First-principles data

- Ba3Mn2O6 (space group I4/mmm): r2SCAN+U bulk over shear modulus 2.01, longitudinal sound speed 5.34 km/s, transverse sound speed 2.92 km/s, mean sound speed 3.26 km/s, Debye temperature 390 K, minimum lattice thermal conductivity 1.0 W/(m K)
- AlPO4·2H2O (space group P21/c): r²SCAN highest phonon frequency 3560 cm-1, highest longitudinal phonon frequency at gamma 3560 cm-1, mean phonon frequency 905 cm-1, Debye temperature of the mean phonon frequency 1736 K, widest phonon gap 1503 cm-1, zero point energy 168.3 meV/atom
- TlHg6Se4Br5 (space group I4/m): r2SCAN+rVV10 bulk modulus 26 GPa
- Cs3AuC4N4 (space group R3c): evGW@r2SCAN calculated smallest direct gap 7.051 eV
- Co2(TeO3)Cl2 (space group P21/m): r2SCAN+U+rVV10 bulk modulus 54 GPa
- Ba2Y2ZrTiN6 (space group C2): HSEsol volume 16.1 Å³/atom
- Ti3TaSe6Te2 (space group P2/m): HSE calculated band gap 0.00 eV
- Ca3GaO (space group Pm-3m), +0.8% isotropic strain within the (001) plane: HSE (remark: doubtful) lowest optical phonon at the zone centre (negative if imaginary) 107.4 cm⁻¹
- LaYMn2Si2 (space group P4mm): r²SCAN elastic constant (C11) 152 GPa, elastic constant (C12) 31.7 GPa, elastic constant (C13) 48.6 GPa, elastic constant (C33) 105 GPa, elastic constant (C44) 55.3 GPa, elastic constant (C66) 66.6 GPa
- a-Al0.6Er0.4O1.5 on a gallium nitride substrate: r2SCAN with hybrid band edges (remark: a learned potential made the glass; this method failed a lab check: barrier for electrons; 4f levels left out) electron barrier 1.861 eV
- LaNi6Sn6 (space group Immm): r²SCAN absorption of a small sphere in water (400 to 700 nm) 13 μm²/μm³, absorption of a small sphere in water (700 to 1350 nm) 5.5 μm²/μm³
- ScNi4Ga (space group Cmmm): HSEsol calculated band gap 0.00 eV
- aluminum molybdate (space group Pbcn), substitutional Nb impurity at the Mo site, 8d site (0.15, 0.1, 0.38): DD-RSH-CAM transition level above valence band (0/-1) 3.05 eV, transition level below conduction band (0/-1) 4.42 eV
- Ag3Ga2 (space group C2/m): MACE-MPA-0 (machine-learned potential) (remark: without LO-TO splitting) highest zone-center phonon frequency 218 cm-1
- (NH4)2PtI6 (space group Fm-3m): r2SCAN+rVV10 calculated band gap 0.36 eV; vs expt.: band gap = 1.36 eV (cubic vacancy-ordered double perovskite, UV-vis absorption)
- F-43m InP(110) on P-4m2 AlInAs2(100) [zincblende (110)], fit 3: r2SCAN+rVV10 (remark: this method missed its lab check) valence offset (film less substrate) -0.20 eV, conduction offset (film less substrate) -0.28 eV